## NiRhF6 (R-3), at 300 K
r2SCAN+U results
50% thermal conductivity accumulation frequency: 67 1/cm
90% thermal conductivity accumulation frequency: 165 1/cm

## Cr2SnTeO8 (Cmmm), absolute temperature 300 K
r2SCAN+U results
50% thermal conductivity accumulation frequency: 97 1/cm
90% thermal conductivity accumulation frequency: 242 1/cm

## Ba16TiOsW6O40 (Cm)
r²SCAN results
atomic volume: 15.4 Å3/atom

## Ba2PdAl (R3m)
r2SCAN+rVV10 results
unscreened Drude plasma frequency ħω_p: 2.88 eV
lowest bare plasma energy over all polarisations: 1.95 eV
energy of the lowest-lying plasmon: 5.54 eV
plasmonic FOM (−Re ε/Im ε) at 633 nm: 0.98
solar-weighted absorptance of an optically thick sample: 41 %
daylight transmittance of a 10 nm film: 52 %

## ThTlAuS3 (Cmcm)
HSE results
median optical excitation energy: 5.407 eV

## As2Te3 (Pnma)
rev-vdW-DF2 results
remark: doubtful: it relaxed to a cell whose proportions differ from the given one's by over 8%
atomic volume: 29.9 Å3/atom
experiment: As2Te3 (C2/m): volume 28.45 Å³/atom (diffraction)

## CoIr5Ga6 (Cmmm)
r²SCAN results
calculated Eg: 0.00 eV

## Fe7O4(PO4)4 (P-1)
r2SCAN+U results
energy above hull (E_hull): 16 meV per atom
theoretical density: 3.93 g/cc

## TeSe (P1), Se vacancy, site 1a at 0.5 0.23 0.68, in the growth that favours it most
r2SCAN+rVV10 with HSE06 band edges results
remark: further charges may be stable
formation energy in the +2 charge state with the Fermi level at the valence band maximum: 0.51 eV
formation energy in the +1 charge state with the Fermi level at the valence band maximum: 0.83 eV
formation energy in the 0 charge state with the Fermi level at the valence band maximum: 1.13 eV
formation energy in the -1 charge state with the Fermi level at the valence band maximum: 1.53 eV
formation energy in the -2 charge state with the Fermi level at the valence band maximum: 2.12 eV

## NaLiInF5 (C2/c)
r²SCAN results
magnitude of the Li quadrupole coupling constant: 0.050 MHz
frequency of the uppermost Li NQR line: 0.027 MHz
electric field gradient Vzz at In: 7.49 ×10²¹ V/m²
EFG asymmetry parameter η at the In site: 0.73
magnitude of the In quadrupole coupling constant: 140 MHz
frequency of the uppermost In NQR line: 22.3 MHz

## CaZrSe3 (P21/m)
r²SCAN results
calculated Eg (direct): 1.10 eV

## MgCr2O4 (Fd-3m)
vdW-DF3-opt2 results
atomic volume: 10.3 Å3/atom
experiment: volume 10.33 Å³/atom (diffraction)

## Pb3CdF8 (Pm-3m)
r²SCAN results
average electron effective mass: 1.30 m_0

## Cd3BeSe4 (P-43m)
r2SCAN + spin-orbit coupling results
undoped conductivity σ divided by scattering time τ at 900 K: 0.00050 ×10¹⁸ per Ω m s

## Pb2SiO4 (C2/c)
r²SCAN results
energy above hull (E_hull): 0.0 meV per atom
cohesive energy: 5.15 eV atom⁻¹
theoretical density: 7.46 g/cc
ΔHf (incl. SOC): -1.975 eV atom⁻¹
experiment: Pb2SiO4 (monoclinic): density 7.6 g/cm³ (298 K); Pb2SiO4 (phase not stated): formation enthalpy -312.7 kcal/mol (298 K)

## HgIn6Te4 (P-1)
r2SCAN+rVV10 results
theoretical density: 6.95 g/cc
ΔE vs. competing phases: 98 meV per atom
cohesive energy: 2.65 eV atom⁻¹
DOS at EF: 0.31 per eV per atom